Compound; Symmetry; System; Functional; Average volume per atom [Å^3/atom]; lab value
4H-ZnS; P6₃mc, hexagonal; [112̄0] axis strained uniaxially by -1%; r²SCAN; 19.5; unstrained ZnS (4-layer polytype, P63mc): volume 19.81 Å³/atom (diffraction)
La₃ScO₆; Pm, monoclinic; spin-unpolarized; r²SCAN+U; 14.9; -